We ran Boltzmann equation in r2SCAN on CaCoN in P42/mmc (remark: without scattering by spins) and found that its lattice thermal conductivity anisotropy ratio κ_max/κ_min at 300 K (BTE, r2SCAN) is 3.91, its lattice thermal conductivity along the least conductive direction at 300 K (BTE, r2SCAN) is 7.47 W/(m·K) and its r2SCAN direction-averaged lattice thermal conductivity κ_L at 300 K is 21.9 W/(m·K).

We ran HSE06 on the Mo 3d5/2 core level of 3R-MoS2 in R3m and found that its core-level binding energy referenced to the VBM is 227.48 eV.

We ran HSE06 on PbTe (lead telluride) in Pm-3m (at 4.5 GPa) and found that its average volume per atom is 28.7 Å³/atom. In the lab, PbTe (Fm-3m) at ambient pressure shows a volume of 33.36 Å³/atom (120 K, diffraction).

We ran PBEsol on CrPbF6 in R-3 and found that its wavenumber of the lowest-lying optical phonon at the Brillouin zone centre (negative if imaginary) is 86.70 cm^-1.

We ran r2SCAN on Ni8Y2SiGe in Immm (-1% biaxial strain in the (001) plane) and found that its lattice parameter a is 4.968 angstrom, its lattice parameter b is 7.810 angstrom, its unit cell dimension c is 8.265 angstrom, its density ρ is 7.746 g/cm³, its average distance from each atom to its closest neighbor is 2.436 angstrom and its distance from nickel to the closest atom in its first coordination shell is 2.355 angstrom.

We ran HSE06 on CuCoBr4 in I-4 and found that its size of the largest magnetic moment inside any cobalt atomic sphere is 2.61 μB and its size of the largest magnetic moment inside any copper atomic sphere is 0.58 μB.

We ran r2SCAN on Ti6AlC4 in Cmcm and found that its ΔH_f is -0.84 eV per atom.

We ran r2SCAN+SOC on C16H15N2O3P in P-1 and found that its valence-band spin splitting is 0.00 meV, its coefficient α of the SOC-induced valence-band spin splitting is 0.00 eV Å, its conduction band spin-splitting energy is 0.00 meV and its linear spin-splitting coefficient of the conduction band is 0.00 eV Å.